Simulation summary

glassy hafnium silicon oxynitride (Si/(Hf+Si) = 0.41, N/(N+O) = 0.33) by r2SCAN+rVV10 (remark: a learned potential made the glass; this method failed its lab check; its conductivities tend to be low) => Allen-Feldman thermal conductivity at 300 K 0.653 W/(m K), thermal diffusivity at 300 K 0.295 mm²/s
HfB2(10-11) on a BaAg2(112) substrate by r2SCAN+rVV10 => work of separation 1.86 J/m², shortest distance across 2.41 Å, contact potential 1.56 eV
monoclinic InHf5S8 (space group C2/m) by r2SCAN => states at Fermi level with spin-orbit coupling 0.51 per eV per atom
Cs2PdAs2 (space group Cmcm) by r2SCAN and r2SCAN+rVV10 => static dielectric constant 11
monoclinic GaCl2Br (space group C2/m), at 4.5 GPa by HSE06+D3 (remark: without LO-TO splitting) => highest zone-center phonon frequency 452 cm-1
Sc3NiGe2 (space group Pnma) by r2SCAN => states at the Fermi level per eV per atom of its element (Sc 3d) 0.64, states at the Fermi level per eV per atom of its element (Ni 3d) 0.32, states at the Fermi level per eV per atom of its element (Ge 4s) 0.007, states at the Fermi level per eV per atom of its element (Ge 4p) 0.19
monoclinic TeSeO4 (space group Cc), small electron polaron by r2SCAN => trapping energy 0.74 eV, level below conduction band 2.91 eV, distortion energy 2.17 eV, hopping barrier 0.74 eV
tetragonal TiMoN (space group P4/mmm) by HISS => density of states within about 0.2 eV of the Fermi level 0.535 states/eV per atom, mean Fermi velocity 5.353 10⁵ m/s
monoclinic CsHIBr (space group Pm) by r2SCAN+rVV10 => electron mass (at 7° from [101]) 0.32 m_e, electron mass (along b) 0.53 m_e, electron mass (at 3° from [10−1]) 1.0 m_e
rokühnite (FeCl2·2H2O) by r2SCAN+U+rVV10 => quadrupole coupling size (Cl) 7.17 MHz, highest NQR line (Cl) 3.99 MHz
Fe7C3 (space group Pnma) by LDA => formation energy 0.0 eV/atom
rhombohedral CsDyS2 (space group R-3m) by r2SCAN+rVV10 => elastic constant (C11) 89.9 GPa, elastic constant (C12) 24.5 GPa, elastic constant (C13) 27.5 GPa, elastic constant (C33) 96.8 GPa, elastic constant (C44) 28.6 GPa, elastic constant (C14) 11.0 GPa
monoclinic RbTl2ScF6 (space group P21/c) by r2SCAN + SOC => valence spin splitting 0.00 meV, valence spin splitting coefficient α 0.00 eV Å, conduction spin splitting 0.00 meV, conduction spin splitting coefficient α 0.00 eV Å
LaCoGe (space group P4/nmm) by r2SCAN+DMFT at 600 K with a fixed double counting, paramagnetic, from the conductivity under 0.5 eV => plasma energy of the conductivity under 0.5 eV by DMFT 3.11 eV
glassy aluminum yttrium oxynitride (Y/(Al+Y) = 0.5, N/(N+O) = 0.29) by r2SCAN+rVV10 (remark: a learned potential made the glass) => density 4.19 g/cm³
tetragonal Sc3Ru2Ir (space group P4/mmm) by SevenNet-0 (machine-learned potential) => lowest optical phonon at the zone centre (negative if imaginary) 53.12 cm⁻¹
CsPbBr3 (space group R-3c), -3% biaxial strain in the (0001) plane by PBEsol => volume 39 Å³/atom; vs experimental value: unstrained CsPbBr3 (Pnma): volume = 39.66 Å³/atom (293 K, diffraction)
monoclinic Zr3TaO3NS4 (space group P21) by MPB, on r2SCAN with the gap of HSE06 => least pitch of two waveguides at 532 nm 481 nm
tetragonal MgCdS2 (space group P4/mmm) by r2SCAN => nearest neighbours (Cd–S) 2.67 Å, nearest neighbours (Mg–S) 2.67 Å
cubic TiMnRuSi (space group F-43m) by r2SCAN => mean Bader charge (Ti) 1.34 e, mean Bader charge (Mn) -0.03 e, mean Bader charge (Ru) -1.19 e, mean Bader charge (Si) -0.12 e
Ni3S2(10-11) on top of CsGeI3(11-20) by r2SCAN+rVV10 with HSE06 band edges (remark: this method failed a lab check: a barrier's change between two metals on one substrate) => electron barrier 0.16 eV, hole barrier 0.91 eV
monoclinic AgScW2O8 (space group C2/m) by r2SCAN with independent particles and HSE06's gap, where absorption reaches 1 per μm (remark: 0.36 eV above the gap) => photon energy at which absorption reaches 1 per μm 4.59 eV
hexagonal Lu5Ge3 (space group P63/mcm) by r2SCAN => bulk modulus 84 GPa
rhombohedral Sr2SeS (space group R-3m) by r2SCAN+rVV10 shifted to the HSE06 gap => refractive index at long wavelengths 2.12, electronic permittivity 4.51, refractive index at 589 nm 2.21, birefringence at long wavelengths 0.002, birefringence at 589 nm 0.001, Abbe number 17